formula & symmetry & theory & volume [Å³/atom] & experimental value \\
\hline
In1 Mo3 O9 & P6mm & DFT-r2SCAN & 14.3 & - \\
La2O2Te & I4/mmm & BEEF-vdW & 22.9 & volume = 22.26 Å³/atom (diffraction) \\
In2AlN2 & P21/c & DFT-r2SCAN & 16.2 & - \\
Ag1 Hf2 Ti1 & P4/mmm & DFT-r2SCAN & 19.5 & - \\